Calculated properties

| Formula | Symmetry | System | Functional | Remark | Result | observed |
|---|---|---|---|---|---|---|
| La5Sn3O | P6_3/mcm | - | r²SCAN | - | reflectance (450 nm) 42 %; reflectance (550 nm) 48 %; reflectance (633 nm) 43 %; reflectance (650 nm) 42 % | - |
| Ag2GaSn | P4/mmm | - | r²SCAN | - | mean Bader charge (Ag) -0.10 e; mean Bader charge (Ga) 0.05 e; mean Bader charge (Sn) 0.14 e | - |
| Ca6LaTe8 | Fm-3m | - | r2SCAN+rVV10 | - | field gradient Vzz (Ca) -0.14 ×10²¹ V/m²; field gradient's asymmetry (Ca) 0.85; quadrupole coupling size (Ca) 0.140 MHz; highest NQR line (Ca) 0.028 MHz; field gradient Vzz (La) 0.00 ×10²¹ V/m² | - |
| Ag2CdSnSe2S2 | Fmm2 | F_S, Δμ at the growth limit of lowest defect ΔHf | r2SCAN+rVV10 with HSE06 band edges | - | formation energy with Fermi level at valence band top (charge +1) 0.73 eV; formation energy with Fermi level at valence band top (charge -1) 2.13 eV | - |
| DyVO4 | I41/amd | - | r²SCAN | - | mean Bader basin volume (Dy) 12.9 Å³; mean Bader basin volume (V) 7.4 Å³; mean Bader basin volume (O) 14.8 Å³ | - |
| Ru2CoAgAl6 | Amm2 | - | HSE | - | density of states within about 0.2 eV of the Fermi level 0.263 states/eV per atom | - |
| Cd2P3Cl | C2/c | at a temperature of 600 K | r²SCAN | - | cubic forces at classical thermal displacements percent of harmonic 24; four phonon percent of heat carrying phonons scattering 30; tunnelling percent of conductivity 17 | - |
| ScMgRhPd | F-43m | - | r²SCAN | metallic, and in good metals electrons carry most of the heat | bulk over shear modulus 4.62; longitudinal sound speed 4.77 km/s; transverse sound speed 1.95 km/s; mean sound speed 2.21 km/s; Debye temperature 261 K; minimum lattice thermal conductivity 0.76 W/(m K) | - |
| Cs3NaTc2O8 | C2/m | - | HSE | - | calculated least direct gap 1.86 eV | - |
| ScNbPt2Sn2 | Pmn2_1 | - | r²SCAN | signs depend on the cell's orientation | electrons' part of the Pockels coefficient (r51) 0.20 pm/V; electrons' part of the Pockels coefficient (r13) 0.20 pm/V; electrons' part of the Pockels coefficient (r42) 0.24 pm/V; electrons' part of the Pockels coefficient (r23) 0.24 pm/V; electrons' part of the Pockels coefficient (r33) 0.30 pm/V | - |
| Fm-3m TbTe(100) on P63/mmc MnTe(11-20) | - | - | r2SCAN+rVV10 | this method failed a lab check: work of separation | work of separation 0.43 J/m² | - |
| Heusler Co2FeGe | Fm-3m | neutral Co vacancy, Co-rich | r²SCAN | - | unrelaxed formation energy 1.01 eV; change of net moment -3 μB | - |
| HgAl2Se4 | Fd-3m | - | r2SCAN + spin-orbit coupling | The undoped crystal's own electrons and holes change the coefficient by 10 μV/K or more up to 10¹⁸ per cm³ at 900 K, and the second set's often at heavier doping and lower temperature too. Those values hang on the gap, and on giving electrons and holes the same relaxation time. r2SCAN usually makes a gap too narrow. HSE06 gives these bands a gap of 1.27 eV | undoped conductivity over relaxation time (600 K) 0.0020 ×10¹⁸ per Ω m s; undoped conductivity over relaxation time (900 K) 0.054 ×10¹⁸ per Ω m s | - |
| Y2Mg3Ag4 | P-3m1 | - | r²SCAN | - | mean Bader basin volume (Y) 16.9 Å³; mean Bader basin volume (Mg) 9.0 Å³; mean Bader basin volume (Ag) 32.9 Å³ | - |
| TiSn2(0 1 0) | Fddd | 4.8 Å slab | HSEsol | - | calculated band gap 0.00 eV | - |
| CrMnGaC | P6_3mc | - | r²SCAN | - | volume 11.6 Å³ per atom | - |
| CaO2 | I4/mmm | - | a learned potential, harmonic, on a structure that the potential relaxed and DFT didn't | - | lowest optical phonon at Γ (negative if imaginary) by a learned potential 27 cm⁻¹; highest phonon at Γ without the LO shift by a learned potential 901 cm⁻¹; lowest phonon among the waves that double the cell (negative if imaginary) by a learned potential -83 cm⁻¹; most imaginary phonon (negative, or 0 if there is none) by a learned potential -83 cm⁻¹; top of the phonon spectrum by a learned potential 901 cm⁻¹ | - |
| CoPt | Pmma | (100) surface, ending in CoPt over CoPt | r²SCAN | - | outer atoms move out from slab middle (Co) -0.08 Å; outer atoms move out from slab middle (Pt) 0.02 Å | - |
| ScMo2O7F | P2/c | - | r²SCAN | - | mean on site force constant (Sc) 224 N/m; mean on site force constant (Mo) 797 N/m; mean on site force constant (O) 268 N/m; mean on site force constant (F) 101 N/m | - |
| La2Zr2O7 | C2/m | at a temperature of 600 K | r²SCAN | - | cubic forces at classical thermal displacements percent of harmonic 22; four phonon percent of heat carrying phonons scattering 16; tunnelling percent of conductivity 18 | - |
| NaLiBe2F6 | C2/c | - | r²SCAN | - | energy above hull 22 meV/atom; cohesive energy 4.90 eV/atom; density 2.46 g/cm³ | - |
| CuInSnTe4 | I-4 | - | revM06 | - | calculated band gap 2.61 eV | - |
| NbVTe4 | P2/m | - | r2SCAN+rVV10 | - | sizes of spin moments (with spin-orbit coupling, V) 1.78 μB | - |
| Li4Sc3PuS8 | R-3m | - | r²SCAN | - | mean electron effective mass 0.76 electron masses | - |
| BaMnAl4 | Pmma | - | r²SCAN | - | states at the Fermi level per eV per atom of its element (Ba 5d) 0.28; states at the Fermi level per eV per atom of its element (Mn 3d) 0.54; states at the Fermi level per eV per atom of its element (Al 3p) 0.17 | - |
| CdNp4O12 | P-1 | - | r²SCAN | - | energy above hull 48 meV/atom; cohesive energy 5.98 eV/atom; density 7.45 g/cm³; formation energy with spin-orbit coupling -2.929 eV/atom | - |
| Sr2RhPd3In4 | P-4m2 | - | r²SCAN | - | colour CIELAB (L*) 84; colour CIELAB (a*) 0.00; colour CIELAB (b*) 10; colour CIELAB (C*) 10 | - |
| CuAlTeS | I212121 | - | r²SCAN | - | energy above hull 71 meV/atom; cohesive energy 3.80 eV/atom; density 4.60 g/cm³; formation energy with spin-orbit coupling -0.621 eV/atom | - |
| Nd2BiN | P4/nmm | - | r2SCAN+rVV10 | - | absorption of a small sphere in water (400 to 700 nm) 10 μm²/μm³; absorption of a small sphere in water (700 to 1350 nm) 4.3 μm²/μm³ | - |
| FeO | C2/m | - | r2SCAN+U | - | volume 10.2 Å³ per atom | FeO (R-3m): volume 10.04 Å³/atom (12 K, diffraction) |
| SrMnNiAs2(1 0 0) | I-4m2 | 4.0 Å slab | r²SCAN | - | surface electron affinity 4.44 eV | - |
| Au5Al | - | (10-10) film, about 13 Å thick ({11-20} on the underlying hexagonal axes) | HISS | doubtful | work function 4.93 eV | - |